Computed values

- Sc4CSe3 (space group Cmmm), Mo substituting for Sc (12-fold site), 1 in 16: PBEsol+DMFT largest lasting moment of a d shell in the paramagnet 0.192 μB, largest instantaneous moment of a d shell 1.692 μB
- C18H20Cl6N2O2Pt (space group P-1): r²SCAN+rVV10 formation energy -0.3 eV per atom
- Li3UN3 (space group P-31m): HSE06 net magnetic moment 0.0 μB per atom
- TaNiP (space group P21/m): r²SCAN nearest neighbours (Ni–P) 2.23 Å, nearest neighbours (Ta–P) 2.41 Å
- InZn₂Rh₄Zr (space group P4/mmm, No. 123): r²SCAN plasma frequency 3.65 eV, rms Fermi velocity 6.20 ×10⁵ m/s, resistivity times mean free path 25.5 ×10⁻¹⁶ Ω m², lowest plasma frequency 3.57 eV, highest plasma frequency 3.82 eV, resistivity times mean free path along best axis 23.1 ×10⁻¹⁶ Ω m²
- NiAc₂PbO₆ (space group C2/m, No. 12): HSE06 calculated band gap 2.3 eV
- CdNaAs (space group F4̄3m, No. 216), Hg substitutional on Cd (HgCd), 12.5% Hg-doped: PBEsol calculated gap between filled and empty levels 0.000 eV
- UCs₂I₂Br₄ (space group I4/mmm, No. 139): r²SCAN+U energy above hull 1 meV/atom, density 4.64 g/cm³
- (001)-oriented ZrCuF₆ surface (space group C2/m, No. 12), 8.3 Å thick film: r²SCAN+D3(BJ)-ATM (remark: doubtful: it includes the strain energy of another functional's geometry) surface energy 0.3 J/m²
- CoNiZnF₆ (space group P3̄1c, No. 163): r²SCAN+U bulk modulus 114 GPa
- YAg (111)/hexagonal La (0001): r²SCAN+rVV10 work of separation 1.89 J/m², shortest distance across 3.00 Å, contact potential 0.05 eV
- SnTlKF₆ (space group P3̄1c, No. 163): r²SCAN electron mass (in the ab plane) 1.0 m_e, electron mass (along c) 0.56 m_e
- nalipoite (Li₂NaPO₄): GW (G₀W₀@r²SCAN) calculated least direct gap 9.19 eV, quasiparticle weight at valence top 0.82, quasiparticle weight at conduction bottom 0.88
- V₃TmO₉ (space group C2/c, No. 15): r²SCAN volume 18 Å³ per atom
- VPt3 (space group Pm-3m), -1.5% uniaxial strain along [001]: HSE06 net magnetic moment 0.3 μB per atom [experimental value: unstrained VPt3 (Pm-3m): saturation moment per atom 0.025 μB (4.2 K, high-field magnetization to 150 kOe)]
- Ga₈IrZr₂ (space group P4/mmm, No. 123): r²SCAN electrons per atom (filled shells, Zr 4d) 3.3, band centre from the Fermi level (filled shells, Zr 4d) -2.91 eV, electrons per atom (filled shells, Ir 5d) 8.1, band centre from the Fermi level (filled shells, Ir 5d) -3.72 eV, electrons per atom (filled shells, Ga 4s) 1.1, band centre from the Fermi level (filled shells, Ga 4s) -7.00 eV
- Mn₂CdRb₃Cl₉ (space group P3̄m1, No. 164): r²SCAN+U+rVV10 mean Bader charge (Rb) 0.89 e, mean Bader charge (Cd) 1.24 e, mean Bader charge (Mn) 1.47 e, mean Bader charge (Cl) -0.76 e
- Y3Cu2Ga (space group P-3m1), (01-14) surface: r²SCAN surface energy 1.1 J/m²
- VW₂O₆ (space group P4₂/mnm, No. 136): PBEsol (remark: doubtful) shear modulus (Hill average) 127.5 GPa, Young's modulus (Hill average) 332.0 GPa, elastic constant C11 391.5 GPa, elastic constant C12 282.5 GPa, elastic constant C13 200.0 GPa, elastic constant C33 374.3 GPa
- CoV₆As (space group Pm3̄, No. 200): r²SCAN with spin–orbit coupling orbital moments (spins along a, Co) 0.041 μB
- Ba₃P₂Se₈ (space group P2₁/c, No. 14), K substitutional on Ba (KBa), at (0.42, 0.52, 0.33) on a 4e lattice site: r²SCAN+rVV10 with HSE06 band edges (remark: further charges may be stable) zero phonon line (electron capture at charge 0) 1.76 eV, relaxation energy (electron capture at charge 0) 0.45 eV, mean phonon energy (electron capture at charge 0) 26 meV, lower bound on the Huang Rhys factor (electron capture at charge 0) 17.0, classical barrier to nonradiative capture (electron capture at charge 0) 0.96 eV, emission peak if radiative (electron capture at charge 0) 1.31 eV
- SnHgCu₂Se₂Te₂ (space group Fmm2, No. 42), +1% uniaxial deformation along [010]: SevenNet-0 (machine-learned potential) lowest optical phonon at the zone centre (negative if imaginary) 30.99 cm⁻¹
- Pt₆Ba₂SbP (space group C2/m, No. 12): r²SCAN states at Fermi level with spin-orbit coupling 0.37 per eV per atom
- Ga₁₀CoLa₃ (space group Pmmm, No. 47): r²SCAN unscreened plasma energy of free electrons 3.13 eV, least unscreened plasma energy over polarisations 1.89 eV, lowest plasmon 13.74 eV, sunlight absorbed by an opaque piece 45 %, daylight through a 10 nm film 20 %, width of hyperbolic range 0.00 eV